Calculated properties

| crystal | space group | system | measured | method | V/N [Å³ per atom] |
|---|---|---|---|---|---|
| CoAsO4 | C2/m | -2.4% biaxial strain in the (100) plane | - | r2SCAN+D3(BJ) | 10.0 |
| C7H8BrNO2S | P2_1/c | - | - | r2SCAN+rVV10 | 10.7 |
| Cu2MgGeSSe3 | Cm | at 2 GPa | - | OFR2 | 20.8 |
| NaTa3O8 | P2_1/c | - | NaTa3O8 (Ibam): volume = 11.05 Å³/atom (diffraction) | r2SCAN | 12.1 |
| CoAgSn2 | P-3m1 | - | - | PET-OMat-S (machine-learned potential) | 20.3 |
| Sn2GeTe3 | Cmc2_1 | - | - | r2SCAN+rVV10 | 31.1 |
| H2InBr5 | P1 | - | - | PBEsol+D3(BJ) | 25.0 |
| K2SbAs | Amm2 | - | - | r2SCAN+rVV10 | 33.9 |
| Na4Bi3VSe8 | R-3m | - | - | r2SCAN+rVV10 | 25.1 |
| LiF (lithium fluoride) | P6_3/mmc | - | LiF (Fm-3m): volume = 8.17 Å³/atom (diffraction) | r2SCAN | 8.0 |
| Sn4Si3C | P3m1 | - | - | HSE06 | 24.2 |
| TiAl2 | Cmcm | - | TiAl2 (Cmmm): volume = 16.09 Å³/atom (diffraction) | r2SCAN | 16.0 |
| ordered Mg0.75Hg0.25Te | P-43m | - | - | r2SCAN | 34.2 |
| PtS (platinum monosulfide) | P4_2/m | -0.75% biaxial strain in the (001) plane | unstrained PtS (P42/mmc): volume = 18.36 Å³/atom (diffraction) | PBEsol | 16.7 |
| Y12Co5Te | Immm | - | - | r2SCAN | 25.1 |
| NaBSiS4 | I-4 | - | - | PBEsol | 19.9 |
| Nb2SeS2 | P2_1/m | - | - | r2SCAN+rVV10 | 18.6 |
| Ti5Ni6Al | Immm | - | - | HSE06 | 13.1 |
| Nb4Cu3Rh | Pmmm | - | - | PBEsol | 14.7 |
| Gd2Ir2O7 (gadolinium iridate) | Fd-3m | - | - | r2SCAN | 12.2 |
| CdMoTeO6 (cadmium telluromolybdate) | P-42_1m | - | volume = 14.05 Å³/atom (diffraction) | AM05 | 14.3 |
| Sc0.625Gd0.375AlO3 | Pnma | chemically disordered alloy | - | r2SCAN | 9.8 |
| K2PdBr2Cl4 | I4/mmm | - | - | r2SCAN+rVV10 | 26.4 |
| LaY3(BO3)4 | R32 | - | - | r2SCAN | 12.7 |
| Mn4Ge2CN | P-3m1 | - | - | r2SCAN | 12.1 |
| ordered Ge0.625Si0.375 | Cm | -1% biaxial strain in the (010) plane | - | r2SCAN | 21.3 |
| CaFeTeO6 | P312 | - | - | r2SCAN+U | 12.7 |
| Ag2AlAsS4 | P1 | +0.8% biaxial strain in the (001) plane | - | PET-MAD-S 1.6 (machine-learned potential) | 22.2 |
| NaPbIrH6 | P3m1 | - | - | r2SCAN | 11.8 |
| Ag6AsPSe8 | Pm | - | - | r2SCAN | 24.8 |
| UCuP2 | P4/nmm | - | - | r2SCAN | 17.1 |
| Rh5Sn3 | Cmmm | -1.2% biaxial strain in the (001) plane | - | r2SCAN | 15.8 |